Q: What does r2SCAN+rVV10 give for PbZrBr2 (P-3m1)?
A: The volume per atom is 27.2 Å³ per atom.

Task: estimate the r2SCAN+U+rVV10 result for orthorhombic MnV2Cl6 (Pnn2, orthorhombic).
Answer: volume per atom 21.9 Å³ per atom

Q: What does CHGNet 0.3.0 (machine-learned potential) give for B2 MgY?
A: The volume per atom is 27.5 Å³ per atom.
Experiment gives MgY (Pm-3m) a volume of 27.65 Å³/atom (diffraction).

Task: estimate the PBE+D3(BJ) result for rock-salt NaCl (Fm-3m) (+0.8% uniaxial strain along [110]).
Answer: volume per atom 22.1 Å³ per atom
Measurements on unstrained NaCl (Fm-3m) find a volume of 21.99 Å³/atom (293 K, diffraction).

Task: estimate the r2SCAN+U result for CaMnF6 (R-3).
Answer: volume per atom 13.8 Å³ per atom

Task: estimate the PET-OMAD-S (machine-learned potential) result for Cd2STe (P3m1).
Answer: volume per atom 29.3 Å³ per atom

Task: estimate the r2SCAN+rVV10 result for cubic Cu3TiTe4 (P-43m, cubic).
Answer: volume per atom 25.2 Å³ per atom

Q: What does PBEsol give for willemite-II Si3N4 (I-43d)?
A: The volume per atom is 9.6 Å³ per atom.
As measured, Si3N4 (P63/m) has a volume of 10.42 Å³/atom (diffraction).

Q: What does r2SCAN give for monoclinic TaO(AsO4) (P2_1/c, monoclinic)?
A: The volume per atom is 15.0 Å³ per atom.

Task: estimate the r2SCAN+rVV10 result for rhombohedral TlTa2S4 (R-3m, rhombohedral).
Answer: volume per atom 20.8 Å³ per atom

Q: What does r2SCAN give for tetragonal HfH (P4_2/mmc, tetragonal)?
A: The volume per atom is 12.3 Å³ per atom.

Task: estimate the PET-MAD-S 1.6+D3(BJ) (machine-learned potential) result for cadmoselite (CdSe).
Answer: volume per atom 28.3 Å³ per atom
As measured, it has a volume of 28.05 Å³/atom (diffraction).

Task: estimate the LDA result for hexagonal Ru2PtNi (P-6m2, hexagonal).
Answer: volume per atom 12.9 Å³ per atom

Q: What does r2SCAN+U+rVV10 give for monoclinic KMoCl6 (P2_1/m, monoclinic)?
A: The volume per atom is 28.0 Å³ per atom.

Q: What does PBEsol give for B11 ZrAg (at a pressure of 6 GPa)?
A: The volume per atom is 18.5 Å³ per atom.
In the lab, ZrAg (P4/nmm) at ambient pressure shows a volume of 19.85 Å³/atom (diffraction).

Q: What does r2SCAN give for Heusler Co2ZnGe?
A: The volume per atom is 11.5 Å³ per atom.